crystal, space group, case, experiment, functional, remark, result
Be3MgO4, "Cm, #8", -, -, mBJ, -, electron effective mass m* 0.54 m_e
CrMnS4, "C2/m, #12", -, -, r2SCAN+rVV10, -, g(EF) 0.36 per eV per atom
VMo2HfC4, "I4/mmm, #139", -, -, PBEsol, -, mean atomic volume 10.3 Å³ per atom
half-Heusler IrTiSb, -, +1.2% [110] uniaxial strain, "unstrained IrTiSb (F-43m): smallest direct gap = 2.4 eV (powder, diffuse reflectance)", r2SCAN, -, calculated lowest direct band-gap energy E_dir 1.881 eV
Cu3LaSe3, "R-3, #148", -, -, r2SCAN, -, C15 -5.7 GPa
Pd6TiY, "P4/mmm, #123", -, -, r2SCAN, -, 450 nm reflectance 54 %; 550 nm reflectance 57 %; 633 nm reflectance 65 %; 650 nm reflectance 64 %
TePBr, "P3m1, #156", -, -, PET-OMat-S+D3(BJ) (machine-learned potential), -, lowest q = 0 optical phonon frequency ν_opt (minus sign if imaginary) 76.05 cm-1; average κL at 300 K 3.441 W/(m·K); lattice contribution to the thermal conductivity normal to the c axis at 300 K 4.784 W/(m·K); c-axis κ_lat at 300 K 0.757 W/(m·K); orientation-averaged phonon thermal conductivity at 300 K for isotopically pure material 3.478 W/(m·K)
Zn2ZrGe, "I4/mmm, #139", -, -, r2SCAN, -, n(Ge 4p) per atom summed over filled states 2.8; occupied Ge 4p band centre relative to EF -3.16 eV
Cr2BiNa3S6, "C2/m, #12", -, -, r2SCAN shifted to the HSE06 gap, -, long-wavelength refractive index 2.63; high-frequency relative permittivity 6.91; index of refraction at 589 nm 3.04; long-wavelength refractive-index anisotropy 0.273; birefringence value (Δn) at λ = 589 nm 0.521; threshold energy for direct absorption of 1 per micrometer 2.05 eV
Cr2GeC, R-3m, -, -, r2SCAN, -, interband ε2 at 0.5 eV 38; interband ε2 at 0.75 eV 28; interband ε2 at 1 eV 35; interband ε2 at 1.25 eV 30; interband ε2 at 1.5 eV 29; interband ε2 at 2 eV 26
Mg3SrCs4F12, "R-3m, #166", -, -, HSE06, -, calculated minimum direct band gap 8.96 eV; bandgap calculated with spin–orbit coupling (SOC) 8.97 eV
C7H18N2, "Cmc21, #36", -, -, r2SCAN + SOC, -, valence-band spin splitting Δv 0.00 meV; conduction band spin-splitting energy 0.00 meV
NbIr3Ba4O12, "R-3m, #166", -, -, r2SCAN, -, mean atomic volume 13.8 Å³ per atom
ferroelectric LiNbO3, R3c, Ce on Li's site, -, r2SCAN with HSE06 band edges, further charges may be stable, (3+/2+) charge transition level above the VBM 3.17 eV; (3+/2+) charge transition level below the CBM 1.86 eV
Fe4ScP2, "P42/mnm, #136", -, -, r2SCAN, -, linear strain along a (%) per 1% increase in volume 0.43; axial strain εc (%) at a volume strain of 1% 0.15
monoclinic HfO2, -, Al_Hf, -, HSE06, -, magnetic moment (q = 0) 1 μ_B; magnetic moment (q = -1) 0 μ_B
Ga10PdBa2, "I4/mmm, #139", -, -, r2SCAN, -, colour parameter L* 80; CIELAB a* -1; b* -1; metric chroma C*ab 1
NbTaCN, "P-1, #2", -, -, MS-PBEl, -, calculated VBM–CBM gap 0.00 eV
PdNiZnF6, "P-31c, #163", -, -, HSE06, -, largest unsigned sphere-projected magnetic moment among nickel sites 1.74 μ_B; largest unsigned sphere-projected magnetic moment among palladium sites 1.49 μ_B
ZrFe2Sb, P63/mmc, -, -, PBEsol, not the ground state; without LO-TO splitting, highest Γ-point phonon frequency 253 cm-1
Ga3Ru2Ca, "P6/mmm, #191", -, -, r2SCAN, -, Ru quadrupolar coupling constant CQ (absolute value) 15.2 MHz; highest nuclear quadrupole resonance frequency of ruthenium 4.56 MHz; electric field gradient (EFG) Vzz at gallium nuclei -12.5 ×10²¹ V/m²; electric field gradient asymmetry η at the gallium nucleus 0.97; Ga quadrupolar coupling constant CQ (absolute value) 51.5 MHz; highest nuclear quadrupole resonance frequency of gallium 29.5 MHz
CrB-type TaB, -, +1.5% [001] uniaxial strain, -, optB88-vdW, -, lowest q = 0 optical phonon frequency ν_opt (minus sign if imaginary) 160.0 cm-1
SrAgP, P63/mmc, -, -, r2SCAN, -, elastic shear modulus 39.6 GPa; Young's modulus 97.8 GPa; Poisson ratio 0.24; volumetric mass density 5.38 g/cm3; bulk modulus B 58.9 GPa; universal anisotropy factor AU 0.30
Cu7YO12, "Im-3, #204", -, -, r2SCAN, -, density of states N(E) averaged over approximately EF ± 0.4 eV 0.372 states/eV per atom